DFT results

We ran PET-OMAD-S (machine-learned potential) on magnesium metagermanate (MgGeO3) in R32, rhombohedral and found that its lowest optical phonon frequency at Γ (imaginary shown as negative) is 205.5 cm-1, its αV/3 (300 K) is 8.856 ×10⁻⁶ K⁻¹, its heat-capacity-weighted average of the mode Grüneisen parameters at 300 K is 1.558, its Cp (300 K) is 91.00 J/(mol K) and its entropy at 298.15 K is 71.50 J/(mol K). Experimentally, MgGeO3 (R-3) has a linear thermal expansion coefficient of 7.77 10⁻⁶/K (333 K, X-ray powder diffraction). Experimentally, MgGeO3 (phase not stated) has a standard entropy of 70.5 J/(mol K) (298 K). When barium bismuth oxide (Ba8Bi10O27) in R-3, rhombohedral is calculated with DFT-r2SCAN, the ΔE_hull is 78 meV atom⁻¹, the E_coh is 4.41 eV atom⁻¹, the D(EF) is 0.06 per eV per atom, the bare Sommerfeld coefficient is 6.8 mJ/(mol K²), the D_calc is 8.02 g/cm3 and the formation enthalpy with spin-orbit coupling is -1.732 eV atom⁻¹. When vanadium manganese arsenide (VMnAs) in P4/nmm, tetragonal is calculated with DFT-r2SCAN, the ΔE_hull is 0.0 meV atom⁻¹, the E_coh is 4.09 eV atom⁻¹, the D(EF) is 0.39 per eV per atom, the bare Sommerfeld coefficient is 2.79 mJ/(mol K²) and the D_calc is 6.70 g/cm3. We ran DFT-r2SCAN on actinium protactinium nitride (Ac2PaN4) in Pbam, orthorhombic and found that its ΔE_hull is 54 meV atom⁻¹, its E_coh is 6.11 eV atom⁻¹, its D(EF) is 0.55 per eV per atom, its bare Sommerfeld coefficient is 9.10 mJ/(mol K²), its D_calc is 9.79 g/cm3 and its formation enthalpy with spin-orbit coupling is -1.487 eV atom⁻¹. We ran DFT-r2SCAN on lanthanum aluminum germanide (La3Al2Ge4) in C2/m, monoclinic and found that its ΔE_hull is 72 meV atom⁻¹, its E_coh is 4.55 eV atom⁻¹, its D(EF) is 0.45 per eV per atom, its bare Sommerfeld coefficient is 9.54 mJ/(mol K²) and its D_calc is 6.02 g/cm3. We ran DFT-r2SCAN on titanium aluminum carbide (Ti3Al4C6) in R-3m, rhombohedral and found that its ΔE_hull is 75 meV atom⁻¹, its E_coh is 6.20 eV atom⁻¹, its D(EF) is 0.16 per eV per atom, its bare Sommerfeld coefficient is 4.9 mJ/(mol K²) and its D_calc is 3.83 g/cm3. We ran DFT-r2SCAN on zirconium copper germanide (Zr2CuGe2) in C2/m, monoclinic and found that its ΔE_hull is 16 meV atom⁻¹, its E_coh is 5.33 eV atom⁻¹, its D(EF) is 0.44 per eV per atom, its bare Sommerfeld coefficient is 5.15 mJ/(mol K²) and its D_calc is 7.55 g/cm3. We ran r2SCAN+rVV10 on amorphous Si90Ge10 oxide (remark: a learned potential made the glass) and found that its vibrational entropy S_vib at 300 K is 1.72 k_B per atom and its zero-point vibrational energy is 103 meV atom⁻¹. We ran DFT-r2SCAN on the Dy-Rh-Ga compound Dy3Rh3Ga8 in Immm, orthorhombic and found that its ΔE_hull is 37 meV atom⁻¹, its D(EF) is 0.51 per eV per atom, its bare Sommerfeld coefficient is 16.9 mJ/(mol K²) and its D_calc is 9.07 g/cm3. We ran PET-OMAD-S (machine-learned potential) on copper hafnium antimonide (CuHf2Sb3) in P-4m2, tetragonal and found that its lowest optical phonon frequency at Γ (imaginary shown as negative) is 56.96 cm-1, its αV/3 (300 K) is 13.48 ×10⁻⁶ K⁻¹, its heat-capacity-weighted average of the mode Grüneisen parameters at 300 K is 2.039, its Cp (300 K) is 148.98 J/(mol K) and its entropy at 298.15 K is 247.20 J/(mol K). We ran DFT-r2SCAN on the Th-Ag compound ThAg5 in F-43m, cubic and found that its ΔE_hull is 20 meV atom⁻¹, its E_coh is 3.47 eV atom⁻¹, its D(EF) is 0.62 per eV per atom, its bare Sommerfeld coefficient is 8.76 mJ/(mol K²), its D_calc is 10.67 g/cm3 and its formation enthalpy with spin-orbit coupling is -0.091 eV atom⁻¹. When Hf3Ti7Ga3Sb3 in P-62m is calculated with DFT-r2SCAN, the ΔE_hull is 45 meV atom⁻¹, the E_coh is 4.81 eV atom⁻¹, the D(EF) is 0.52 per eV per atom, the bare Sommerfeld coefficient is 19.5 mJ/(mol K²), the D_calc is 8.17 g/cm3 and the formation enthalpy with spin-orbit coupling is -0.557 eV atom⁻¹. When the Cu-Ag-Au compound CuAg2Au5 in I4/mmm, tetragonal is calculated with DFT-r2SCAN, the ΔE_hull is 18 meV atom⁻¹, the E_coh is 3.39 eV atom⁻¹, the D(EF) is 0.26 per eV per atom, the bare Sommerfeld coefficient is 4.88 mJ/(mol K²), the D_calc is 15.66 g/cm3 and the formation enthalpy with spin-orbit coupling is -0.051 eV atom⁻¹. When CrMo3C2N2 in P3m1, trigonal is calculated with PBEsol+DMFT, the Sommerfeld parameter γ is 8.480 mJ/(mol K²). We ran PET-OMAD-S (machine-learned potential) on ordered ScP0.5As0.5 in R-3m, rhombohedral and found that its entropy at 298.15 K is 53.66 J/(mol K). We ran DFT-r2SCAN on the Mg-Rh compound Mg2Rh in I4/mmm, tetragonal and found that its heat capacity Cv at 50 K is 14.1 J/(mol K), its heat capacity Cv at 100 K is 38.1 J/(mol K), its heat capacity Cv at 200 K is 61.2 J/(mol K), its heat capacity Cv at 298 K is 68.1 J/(mol K), its heat capacity Cv at 600 K is 73.2 J/(mol K) and its heat capacity Cv at 1000 K is 74.1 J/(mol K).